DFT results

crystal  space group  system  method  computed minimum direct band gap [eV]  experiment
magnesium zinc oxide MgZn4O5  I4/mmm  -0.75% (100) biaxial strain  DFT-r2SCAN  3.168  Zn0.8Mg0.2O (alloy, Fm-3m): smallest direct gap 4.73 eV (film, abstract says band gap)
Li2TiN2  P-3m1  -  r2SCAN0  3.580  -
vysotskite (PdS)  P4_2/m  +2.4% uniaxial deformation along [100], cell otherwise fixed  r2SCAN0  1.909  unstrained PdS (P42/m): band gap 1.6 eV
Ga4Se3S5  P1  +1.2% (001) biaxial strain  DFT (LDA)  0.860  -